Computed values

PBE+D3(BJ) run on CdMgS3Zn (P3m1) finished: average volume per atom = 22.2 Å³ per atom
PET-OMAD-S (machine-learned potential) run on GeSn2 (Fm-3m) finished: average volume per atom = 26.8 Å³ per atom
r²SCAN+U run on Al2Mn3O12Si3 (Ia-3d) finished: average volume per atom = 9.8 Å³ per atom; vs measured: volume = 9.83 Å³/atom (293 K, diffraction)
LDA run on Li2CN2 (lithium cyanamide) (I4/mmm) finished: average volume per atom = 11.1 Å³ per atom; vs measured: volume = 11.78 Å³/atom (diffraction)
Stillinger-Weber (force field) run on zinc-blende CdTe (F-43m), at 1.5 GPa finished: average volume per atom = 32.8 Å³ per atom; vs measured: CdTe (F-43m) at ambient pressure: volume = 34.01 Å³/atom (diffraction)
r2SCAN run on Bi2HgPb2Se5 (R-3m) finished: average volume per atom = 30.6 Å³ per atom
PBE run on Os2PtZr3 (P-3m1) finished: average volume per atom = 18.1 Å³ per atom
vdW-DF-cx run on IO2PbSb (C2/m) finished: average volume per atom = 21.4 Å³ per atom
PBE run on KBBr4 (Pmn21) finished: average volume per atom = 35.4 Å³ per atom
PBEsol run on LaZn (Pm-3m) finished: average volume per atom = 25.2 Å³ per atom; vs measured: volume = 26.37 Å³/atom (diffraction)
r2SCAN run on Cl7Co2Cs3O4 (Cmm2) finished: average volume per atom = 25.6 Å³ per atom
r²SCAN+rVV10 run on B11K3Si5 (Cm) finished: average volume per atom = 13.7 Å³ per atom
PBEsol run on D03 tricopper antimonide finished: average volume per atom = 14.4 Å³ per atom
PBE run on BiRbSe2 (R-3m) finished: average volume per atom = 33.1 Å³ per atom
PET-OMAD-S (machine-learned potential) run on IrRh (P4/mmm) finished: average volume per atom = 13.8 Å³ per atom
PBEsol run on Ca2ZnN2 (I4/mmm), +1.6% biaxial strain in the (001) plane finished: average volume per atom = 16.1 Å³ per atom; vs measured: unstrained Ca2ZnN2 (I4/mmm): volume = 16.26 Å³/atom (diffraction)